Computed values

RbAgBr6 [P-1, triclinic] by r²SCAN+rVV10 shifted to the HSE06 gap → calculated E_onset − E_g 0.10 eV, photon energy hν at the 10 per micron onset of direct absorption 2.62 eV, direct absorption coefficient at 589 nm 0.44 per μm, maximum theoretical PV efficiency for a 0.5-micrometer-thick absorber (direct absorption only) 18.1 %
Ti19O30 [P1, triclinic] by r²SCAN+U → average electron effective mass 36.00 m_0
Sr2Pd2Pt [Immm, orthorhombic] by r2SCAN → Sr-4d N(E_F) per eV per Sr atom 0.18, Pd-4d N(E_F) per eV per Pd atom 0.18, Pt-5d N(E_F) per eV per Pt atom 0.29
PbMgLa2O5 [Immm, orthorhombic] by rSCAN → formation energy -2.89 eV atom⁻¹
AuSiAs [C2], holes by r²SCAN + spin-orbit coupling (remark: The undoped crystal's own electrons and holes change the coefficient by 10 μV/K or more up to 10¹⁸ per cm³ at 600 K and up to 10¹⁹ at 900 K, and the second set's often at heavier doping and lower temperature too. Those values hang on the gap, and on giving electrons and holes the same relaxation time. r2SCAN usually makes a gap too narrow. HSE06 gives these bands a gap of 0.78 eV) → Seebeck coefficient at 900 K and a carrier concentration of 1e+18 cm⁻³ 128 μV/K, Seebeck coefficient at 900 K and a carrier concentration of 1e+19 cm⁻³ 385 μV/K, Seebeck coefficient at 900 K and a carrier concentration of 1e+20 cm⁻³ 284 μV/K, Seebeck coefficient at 900 K and a carrier concentration of 1e+21 cm⁻³ 125 μV/K
ZnNi4O8 [R-3m, rhombohedral] by HSE06 → V/N 10.5 Å³/atom
orthorhombic copper germanate by HSE06+D3(BJ) → calculated bandgap 3.34 eV [experimental value: optical gap 3.5 eV (roughly, at an unstated temperature, from the absorption edge)]
MoN [P3m1] by HSE06 → near-Fermi-level density of states (DOS, window half-width ≈ 0.4 eV) 0.451 states/eV per atom
Y3InS(100) [Cmcm, orthorhombic], 5.8 Å thick by HISS (remark: doubtful: it includes the strain energy of another functional's geometry) → γ_surf 1.22 J m-2
Nb4Be2C5 [P-3m1, trigonal] by r2SCAN → magnetic moment 0.00 μB/atom
ML MoS2 supported on Re(0001) by r²SCAN+rVV10 → ideal work of separation (unrelaxed) 1.683 J m-2, interlayer distance 2.366 angstrom, contact work function 5.058 eV, vacuum level shift on adding the 2D layer -0.337 eV
SrPdAl11 [C2/m, monoclinic] by r2SCAN → absorption cross section per particle volume (C_abs/V) for a small sphere immersed in water, 400 to 700 nm 7.0 μm²/μm³, absorption cross section per particle volume (C_abs/V) for a small sphere immersed in water, 700 to 1350 nm 1.9 μm²/μm³
Im-3m Ta(110) on I-4 ZnAl2Se4(100) by r²SCAN+rVV10 (remark: this method failed a lab check: work of separation) → W_sep 1.99 J m-2
Fm-3m MgS(100) on Aea2 Si2CN4(100) by r²SCAN+rVV10 → W_sep 0.68 J m-2, minimum distance across the interface d_min 2.02 angstrom, interface dipole -1.53 eV
CaCuAs2O7 [P21/c, monoclinic] by r²SCAN+U → V/N 12.8 Å³/atom [experimental value: volume 12.97 Å³/atom (diffraction)]
LaTiAsO2 [Cmcm, orthorhombic] by r2SCAN → bulk elastic modulus 132 GPa
rhodium vanadate (RhVO4) [Cmmm, orthorhombic] by r2SCAN → formation energy -1.80 eV atom⁻¹
anti-K2NiF4-type Ca4Sb2O(110), terminated by a half-occupied layer of Ca over Ca2Sb2O by r²SCAN+rVV10 → outward relaxation of surface Ca atoms relative to the slab center -0.26 angstrom
Y5Mg4Ga [P4/mmm, tetragonal] by r2SCAN → (ρλ)_max (worst transport axis) 38.6 ×10⁻¹⁶ Ω m², degree of spin polarization of the current 3 %
Sc3CuZn [Cmcm] by r2SCAN → electron count per formula unit in the interstitial region 0.21
La3NiZn [C2/m, monoclinic] by r2SCAN → bare plasma frequency ω_pl 2.04 eV, root mean square (RMS) electron velocity on the Fermi surface 2.32 ×10⁵ m/s, ρλ 29.6 ×10⁻¹⁶ Ω m², minimum plasma energy ħω_p 1.81 eV, ω_p,max 2.28 eV, ρλ product along the best axis 25.0 ×10⁻¹⁶ Ω m²
AgAu3Zn [P-1] by HSE06 → calculated bandgap 0.00 eV
MgInGaS4 [Imma, orthorhombic] by r2SCAN → electric field gradient (EFG) V_zz at magnesium nuclei 0.37 ×10²¹ V/m², Mg quadrupolar asymmetry parameter η_Q 0.30, absolute value of the nuclear quadrupole coupling constant of magnesium 1.80 MHz, highest ν_NQR(Mg) 0.529 MHz, electric field gradient (EFG) V_zz at indium nuclei -2.17 ×10²¹ V/m², In quadrupolar asymmetry parameter η_Q 0.65
Ti5Co4Ga [P4/mmm, tetragonal] by r2SCAN → absorption cross section per particle volume (C_abs/V) for a small sphere immersed in water, 400 to 700 nm 8.6 μm²/μm³, absorption cross section per particle volume (C_abs/V) for a small sphere immersed in water, 700 to 1350 nm 5.3 μm²/μm³